First-principles data

| Crystal | Symmetry | Case | experimental value | Theory | Result |
|---|---|---|---|---|---|
| NbS3-I | P-1 | Cl on S's site, site 2i at 0.04 0.13 0.84, in the growth that favours it most | - | r²SCAN+rVV10 with HSE06 band edges | E_f(q = +1, EF = E_VBM) 0.62 eV; E_f(q = -1, EF = E_VBM) 1.78 eV |
| Pb–CdSe(10-10) interface | - | - | - | r²SCAN | interfacial energy 0.167 J/m2 |
| In5N2PSbAs | Cm, no. 8 | - | - | r²SCAN | average volume per atom 22.9 Å³ per atom |
| Hg3AsS4Br | P63mc | - | - | r²SCAN shifted to the HSE06 gap | refractive index for 589 nm light polarised normal to the c axis 2.91; RI at 589 nm (along c) 2.49 |
| Te4O9 | R-3, no. 148 | - | - | r²SCAN+rVV10 and r²SCAN | strongest infrared line wavenumber 252 cm^-1; integrated intensity of the strongest infrared absorption band 3531 km/mol; total IR intensity 13062 km/mol; max. polar LO freq. 810 cm^-1 |
| YPdZnSi2 | I-4m2, no. 119 | - | - | GGA-PBEsol | heat of formation -0.81 eV per atom |
| BaAuBi | P-6m2, no. 187 | - | BaAuBi (P63/mmc): volume = 31.84 Å³/atom (diffraction) | r²SCAN+rVV10 | average volume per atom 32.6 Å³ per atom |
| Ba3V2O8(0001) grown on Cu2O(111) | - | - | - | r²SCAN+rVV10 with HSE06 band edges | VBO (Ba3V2O8 − Cu2O) -2.43 eV; CBO (Ba3V2O8 − Cu2O) 0.960 eV |
| Zr3Rh2Si4 | C2/m, no. 12 | - | - | r²SCAN | ρ × λ (worst axis) 38.9 ×10⁻¹⁶ Ω m² |
| CaZn2Cl6 | C2/m, no. 12 | - | - | r²SCAN+rVV10 shifted to the HSE06 gap | long-wavelength refractive index 1.71; high-frequency dielectric constant 2.91; refractive index at 589 nm 1.73; long-wavelength Δn 0.012; optical birefringence at 589 nm 0.013; V-number 43 |
| Cs3Bi2I3Cl6 | P-3m1 | - | - | r²SCAN+rVV10 | ΔE_hull 63 meV per atom; crystal binding energy relative to isolated atoms 2.91 eV per atom; D_calc 4.20 g/cm3; ΔHf (incl. SOC) -1.447 eV per atom |
| Lu2Ta3N4 | P6_3/mmc, no. 194 | - | - | r²SCAN | bulk modulus 258 GPa |